{"formula": "Na2O2", "sg": "P-62m", "xc": "the RPA on the volume (on PBEsol's orbitals)", "volume by the RPA [Å³ per atom]": 12.35, "experiment": "volume 12.48 Å³/atom (diffraction)"}
{"formula": "ordered Sc0.5In0.5N", "sg": "R3m", "case": "under uniaxial strain of +1.5% in the [11-20] direction", "xc": "PBEsol", "mean transverse strain [%]": -0.531}
{"formula": "KH3PO4Cl", "sg": "P21", "xc": "r2SCAN+rVV10", "density [g/cm³]": 2.06, "energy above competing phases [meV/atom]": 4, "cohesive energy [eV/atom]": 4.18}
{"formula": "bcc Na", "xc": "r2SCAN", "phonon-limited resistivity at 300 K [μΩ cm]": 3.0, "experiment": "resistivity 4.3 μΩ cm (273 K)"}
{"formula": "L12 ScAl3", "case": "under biaxial strain of -3% in the (110) plane", "xc": "PBEsol", "phonon-limited resistivity at 300 K [μΩ cm]": 5.9}
{"formula": "Rh2Sn", "sg": "Pnma", "xc": "r2SCAN", "density [g/cm³]": 11.42, "energy above competing phases [meV/atom]": -12, "cohesive energy [eV/atom]": 5.09, "states at Fermi level [per eV per atom]": 0.55}
{"formula": "zinc-blende GaN", "xc": "RPBE+SOC", "theoretical smallest direct gap [eV]": 1.454, "experiment": "band gap 3.3 eV (zincblende, 0 K)"}
{"formula": "NaLiCo2O4", "sg": "R-3m", "case": "1:1 superlattice", "xc": "PBEsol", "elastic constant C33 [GPa]": 227.5, "elastic constant C44 [GPa]": 66.21, "Poisson's ratio (Hill average)": 0.256, "longitudinal speed of sound in a polycrystal [km/s]": 7.355, "transverse speed of sound in a polycrystal [km/s]": 4.214, "elastic Debye temperature [K]": 680.1}
{"formula": "AlSb", "sg": "F-43m", "case": "under uniaxial strain of +1.5% in the [001] direction", "xc": "PBEsol", "volume [Å³/atom]": 29.3, "experiment": "unstrained AlSb (F-43m): volume 28.86 Å³/atom (diffraction)"}
{"formula": "Sc3Hf2Pt3", "sg": "P63/mcm", "xc": "r2SCAN", "theoretical band gap [eV]": 0.00}
{"formula": "AlBAs2", "sg": "R3m", "case": "(0001) plane strained biaxially by +1.6%, remaining dimensions unchanged", "xc": "HSE06", "theoretical band gap [eV]": 1.17}
{"formula": "CdFeOCl3", "sg": "P2/m", "case": "transition: Néel", "xc": "r2SCAN+U fit to orders, Monte Carlo", "Néel temperature by the fit to orders [K]": 349}
{"formula": "LiSrLaFeO6", "sg": "F-43m", "xc": "r2SCAN+U", "net moment [μB/atom]": 0.40}
{"formula": "Rb3FeO3", "sg": "P63/m", "xc": "r2SCAN", "largest atomic moment [μB]": 3.38, "magnetisation [T]": 0.36}
{"formula": "wurtzite BeS", "sg": "P63mc", "xc": "PET-OMAD-S (machine-learned potential)", "remark": "without LO-TO splitting", "top optical phonon [cm-1]": 612}
{"formula": "ReIrSi2", "sg": "P21", "xc": "r2SCAN+rVV10", "density [g/cm³]": 13.29, "energy above competing phases [meV/atom]": 101, "cohesive energy [eV/atom]": 6.74}